rhombohedral vanadium molybdenum carbide VMo$_2$C$_2$ (R-3m) by r²SCAN → energy of formation -0.3 eV per atom
orthorhombic Cr-Mo-Pd-Zn compound CrMo$_2$Pd$_6$Zn$_3$ (Cmmm) by r²SCAN (remark: not the ground state) → energy of formation -0.3 eV per atom
monoclinic cobalt tantalum oxide CoTa$_2$O$_7$ (C2/m) by HSE06+D3 → energy of formation -2.3 eV per atom
monoclinic W$_2$NbLa$_2$TlO$_{12}$ (C2/c) by r²SCAN → energy of formation -2.8 eV per atom
orthorhombic ordered Hg$_{0.5}$Cd$_{0.5}$Se$_{0.25}$Te$_{0.75}$ (Fmm2) by PBEsol+D3(BJ) (remark: doubtful: it includes the strain energy of another functional's geometry) → energy of formation -0.2 eV per atom
Au2Cu (Cmcm) by GGA-PBEsol → energy of formation 0.0 eV per atom
orthorhombic niobium titanium nitride NbTi$_3$N$_4$ (Pmmm) by r²SCAN → energy of formation -1.7 eV per atom
monoclinic rubidium uranium titanium telluride Rb$_3$U$_2$TiTe$_6$ (C2/m) by r²SCAN+rVV10 → energy of formation -1.2 eV per atom
usovite (Al$_2$MgCaBa$_2$F$_{14}$) by r²SCAN → energy of formation -4.1 eV per atom
Gd2Co7-type Co$_7$La$_2$ by r²SCAN → energy of formation 0.1 eV per atom
MgYCuZn (F-43m) by HSE → energy of formation -0.3 eV per atom
orthorhombic Mn-Au-Ga compound MnAu$_2$Ga (Pmmm) by GGA-PBEsol → energy of formation -0.1 eV per atom
cubic Si$_3$As$_4$ (P-43m) by rev-vdW-DF2 → energy of formation 0.0 eV per atom
zinc-blende ZnSe (F-43m) by r²SCAN → energy of formation -0.8 eV per atom [lab value: formation enthalpy = -170 kJ/mol (at room temperature, by oxide-melt solution calorimetry)]
Cs2LiNp3S8 (P1) by r²SCAN+rVV10 → energy of formation -1.7 eV per atom
trigonal zirconium titanium molybdenum selenide Zr$_2$TiMo$_4$Se$_{14}$ (P312) by r²SCAN+rVV10 → energy of formation -1.0 eV per atom
monoclinic rubidium sodium zinc sulfide RbNaZnS$_2$ (C2/c) by PET-OMat-S+D3(BJ) (machine-learned potential) → energy of formation -1.1 eV per atom
rhombohedral cesium neptunium tantalum oxide Cs$_2$NpTa$_3$O$_{12}$ (R-3m) by r²SCAN → energy of formation -2.9 eV per atom
trigonal Cd$_4$Hg$_2$SeTe$_5$ (P3m1) by r²SCAN → energy of formation -0.4 eV per atom
tetragonal calcium indium hydride Ca$_9$In$_4$H (I4/m) by r²SCAN → energy of formation -0.5 eV per atom
monoclinic NiCoCr$_6$V$_2$Nb$_2$ (P2/m) by r²SCAN+rVV10 → energy of formation 0.1 eV per atom
orthorhombic ruthenium antimonide RuSb (Pnma) by r²SCAN → energy of formation -0.1 eV per atom
hexagonal LiI by r²SCAN+rVV10 → energy of formation -1.4 eV per atom [lab value: LiI (NaCl type, Fm-3m): formation enthalpy = -271.1 kJ/mol (298 K)]
C12H16CoN6O2S2 (P-1) by r²SCAN+rVV10 → energy of formation -0.2 eV per atom
tetragonal Ta$_2$La$_3$N$_5$Se$_2$ (I4/mmm) by r²SCAN → energy of formation -1.8 eV per atom
triclinic lithium manganese chromium oxide Li$_3$Mn$_2$Cr$_2$O$_8$ (P-1) by r²SCAN+U → energy of formation -2.2 eV per atom
orthorhombic Pb$_4$O$_2$TeSe (Amm2) by r²SCAN → energy of formation -0.7 eV per atom
orthorhombic Pt-Cu compound PtCu (Pmmn) by RPA@r²SCAN (remark: doubtful: it includes the strain energy of another functional's geometry) → energy of formation -0.1 eV per atom
triclinic C$_8$H$_5$ClAs$_4$ (P-1) by HSE06+D3(BJ) (remark: doubtful: it includes the strain energy of another functional's geometry) → energy of formation 0.4 eV per atom
Mg2CdTeSe2 (Cmc21) by r²SCAN → energy of formation -1.1 eV per atom
HfTi2AlC4 (Pmmm) by PET-OMAD-S (machine-learned potential) → energy of formation -0.5 eV per atom
Rb2I2BrCl (Cm), 1 + 1 superlattice by MACE-MPA-0 (machine-learned potential) → energy of formation -1.4 eV per atom